DFT results

Co₂IrO₄ in C222₁ by r2SCAN+U -> largest atomic magnetic moment 2.60 μ_B, μ_0M 0.15 T, magnitude of the spin polarisation of the Fermi-level density of states 100 %, energy of the lowest non-ferromagnetic order relative to the ferromagnetic state -17 meV per magnetic atom
LaYCo₂Ru₂ in P4̄m2 by DFT (PBEsol) (remark: the magnetic order is undecided) -> largest atomic magnetic moment 1.11 μ_B, μ_0M 0.00 T, magnitude of the spin polarisation of the Fermi-level density of states 0.00 %, energy of the lowest non-ferromagnetic order relative to the ferromagnetic state -2 meV per magnetic atom
TmCoGe in Pnma by DFT (r2SCAN) (remark: 4f moments left out) -> largest atomic magnetic moment 1.17 μ_B, μ_0M 0.00 T, magnitude of the spin polarisation of the Fermi-level density of states 0.00 %, energy of the lowest non-ferromagnetic order relative to the ferromagnetic state -63 meV per magnetic atom
Zr3CoZn in P4/mmm by DFT (r2SCAN) (remark: the magnetic order is undecided) -> largest atomic magnetic moment 1.51 μ_B, μ_0M 0.12 T, magnitude of the spin polarisation of the Fermi-level density of states 14 %, energy of the lowest non-ferromagnetic order relative to the ferromagnetic state 1 meV per magnetic atom
Sr₂Mn₂O₅ in Pbam by r2SCAN+U -> largest atomic magnetic moment 3.19 μ_B, μ_0M 0.00 T, energy of the lowest non-ferromagnetic order relative to the ferromagnetic state -44 meV per magnetic atom; vs experimental value: ordered moment 3.44 μB (for Mn, 20 K, neutron powder diffraction)
GdAlO3 perovskite in Pnma by DFT (r2SCAN) -> largest atomic magnetic moment 6.86 μ_B, μ_0M 0.00 T, energy of the lowest non-ferromagnetic order relative to the ferromagnetic state -2 meV per magnetic atom; vs experimental value: ordered moment 6.1 μB (for Gd, below 0.83 of the Néel temperature, neutron diffraction)
Zr₄Mn₃Fe₃Co₂ in Amm2 by DFT (r2SCAN) -> largest atomic magnetic moment 3.12 μ_B, μ_0M 0.94 T, magnitude of the spin polarisation of the Fermi-level density of states 19 %, energy of the lowest non-ferromagnetic order relative to the ferromagnetic state 33 meV per magnetic atom
CaFe₂As₂ in I4/mmm by DFT (r2SCAN) -> largest atomic magnetic moment 2.80 μ_B, μ_0M 0.00 T, magnitude of the spin polarisation of the Fermi-level density of states 0.00 %, energy of the lowest non-ferromagnetic order relative to the ferromagnetic state -141 meV per magnetic atom; vs experimental value: ordered moment 0.8 μB (for Fe)
Co₂₁Sn₂B₆ in Fm3̄m by DFT (r2SCAN) -> largest atomic magnetic moment 2.13 μ_B, μ_0M 1.08 T, magnitude of the spin polarisation of the Fermi-level density of states 51 %, energy of the lowest non-ferromagnetic order relative to the ferromagnetic state 25 meV per magnetic atom; vs experimental value: saturation moment per atom 0.514 μB (tau (Cr23C6 type), per Co atom, extrapolated to 0 K and infinite field)
TaMoO₄ in Cmmm by r2SCAN+U -> largest atomic magnetic moment 1.72 μ_B, μ_0M 0.00 T, energy of the lowest non-ferromagnetic order relative to the ferromagnetic state -72 meV per magnetic atom
PmMn2O6 in P-31m by DFT (r2SCAN) (remark: 4f moments left out) -> largest atomic magnetic moment 2.26 μ_B, μ_0M 0.55 T, magnitude of the spin polarisation of the Fermi-level density of states 100 %, energy of the lowest non-ferromagnetic order relative to the ferromagnetic state 10 meV per magnetic atom
Ti₂CuGa in P4/mmm by DFT (r2SCAN) (remark: the magnetic order is undecided) -> largest atomic magnetic moment 0.71 μ_B, μ_0M 0.35 T, magnitude of the spin polarisation of the Fermi-level density of states 13 %, energy of the lowest non-ferromagnetic order relative to the ferromagnetic state 2 meV per magnetic atom